Simulation summary

* Ti2Si (space group P-62m, no. 189): r²SCAN, harmonic ω_upper/ω_lower of the lowest phonon gap (r2SCAN, 1 if none) 1.13, r2SCAN ZPE 49.5 meV per atom, DFT (r2SCAN) vibrational entropy at T = 298 K 66.0 J/(mol K)
* CsBaP (space group F-43m, no. 216), element: Ba: r²SCAN, harmonic ω_upper/ω_lower of the lowest phonon gap (r2SCAN, 1 if none) 1.6, r2SCAN ZPE 17.5 meV per atom, DFT (r2SCAN) vibrational entropy at T = 298 K 149.4 J/(mol K), r2SCAN Ba-projected mean phonon frequency ⟨ω⟩ 60 cm^-1, Ba-sublattice mean force constant at the r2SCAN level 33 N/m, one-dimensional root-mean-square displacement of barium at 0 K from r2SCAN 0.049 Å
* MAX-phase V2GaN: r²SCAN, harmonic ω_upper/ω_lower of the lowest phonon gap (r2SCAN, 1 if none) 1.59, r2SCAN ZPE 55.8 meV per atom, DFT (r2SCAN) vibrational entropy at T = 298 K 88.8 J/(mol K)
* B6O (space group R-3m): r²SCAN, harmonic ω_upper/ω_lower of the lowest phonon gap (r2SCAN, 1 if none) 1.07, r2SCAN ZPE 139.4 meV per atom, DFT (r2SCAN) vibrational entropy at T = 298 K 35.0 J/(mol K) [observed: B0.857143O0.142857 (alloy, R-3m): standard entropy = 5.621 J/(mol K) (298.15 K)]
* Cs4ZnSnBi2Te2 (space group Pccm, no. 49): r²SCAN, harmonic ω_upper/ω_lower of the lowest phonon gap (r2SCAN, 1 if none) 1.12, r2SCAN ZPE 13.3 meV per atom, DFT (r2SCAN) vibrational entropy at T = 298 K 560 J/(mol K)
* Ga7AlBi8 (space group F-43m, no. 216): r²SCAN+rVV10, harmonic ω_upper/ω_lower of the lowest phonon gap (r2SCAN, 1 if none) 1.47, r2SCAN ZPE 23.3 meV per atom, DFT (r2SCAN) vibrational entropy at T = 298 K 699 J/(mol K)
* Ti8O13 (space group C2/m, no. 12): r²SCAN, harmonic ω_upper/ω_lower of the lowest phonon gap (r2SCAN, 1 if none) 1, r2SCAN ZPE 68.8 meV per atom, DFT (r2SCAN) vibrational entropy at T = 298 K 344 J/(mol K)
* indium pyrosilicate (In2Si2O7) (space group C2/m, no. 12): r²SCAN, harmonic ω_upper/ω_lower of the lowest phonon gap (r2SCAN, 1 if none) 1.03, r2SCAN ZPE 85.2 meV per atom, DFT (r2SCAN) vibrational entropy at T = 298 K 184 J/(mol K)
* Tl3InSb2Te2Se4 (space group P-3m1, no. 164): r²SCAN, harmonic ω_upper/ω_lower of the lowest phonon gap (r2SCAN, 1 if none) 1, r2SCAN ZPE 15.3 meV per atom, DFT (r2SCAN) vibrational entropy at T = 298 K 617 J/(mol K)
* lead diselenide (PbSe2) (space group Fd-3m, no. 227): r²SCAN, harmonic ω_upper/ω_lower of the lowest phonon gap (r2SCAN, 1 if none) 1.18, r2SCAN ZPE 19.1 meV per atom, DFT (r2SCAN) vibrational entropy at T = 298 K 139.5 J/(mol K)
* SiB2O5 (space group Pbam): r²SCAN, harmonic ω_upper/ω_lower of the lowest phonon gap (r2SCAN, 1 if none) 1.05, r2SCAN ZPE 121.4 meV per atom, DFT (r2SCAN) vibrational entropy at T = 298 K 63.2 J/(mol K)
* potassium metatantalate (KTaO3) (space group R-3, no. 148): r²SCAN, harmonic ω_upper/ω_lower of the lowest phonon gap (r2SCAN, 1 if none) 1.08, r2SCAN ZPE 63.0 meV per atom, DFT (r2SCAN) vibrational entropy at T = 298 K 113.0 J/(mol K)
* CaHoCd4 (space group P6/mmm, no. 191): r²SCAN, harmonic ω_upper/ω_lower of the lowest phonon gap (r2SCAN, 1 if none) 1, r2SCAN ZPE 18.6 meV per atom, DFT (r2SCAN) vibrational entropy at T = 298 K 273.6 J/(mol K)
* Y2ZrN3 (space group I4/mmm, no. 139): r²SCAN, harmonic ω_upper/ω_lower of the lowest phonon gap (r2SCAN, 1 if none) 1.06, r2SCAN ZPE 57.9 meV per atom, DFT (r2SCAN) vibrational entropy at T = 298 K 121.2 J/(mol K)
* Mg31BeSe32 (space group P-43m, no. 215), element: Be: r²SCAN, harmonic ω_upper/ω_lower of the lowest phonon gap (r2SCAN, 1 if none) 1.48, r2SCAN ZPE 36.2 meV per atom, DFT (r2SCAN) vibrational entropy at T = 298 K 2035 J/(mol K), r2SCAN Be-projected mean phonon frequency ⟨ω⟩ 393 cm^-1, Be-sublattice mean force constant at the r2SCAN level 85 N/m, one-dimensional root-mean-square displacement of beryllium at 0 K from r2SCAN 0.0742 Å
* indium(I) tetrafluoroborate (InBF4) (space group Pnma, no. 62): r²SCAN+rVV10, harmonic ω_upper/ω_lower of the lowest phonon gap (r2SCAN, 1 if none) 2.28, r2SCAN ZPE 69.5 meV per atom, DFT (r2SCAN) vibrational entropy at T = 298 K 186.0 J/(mol K)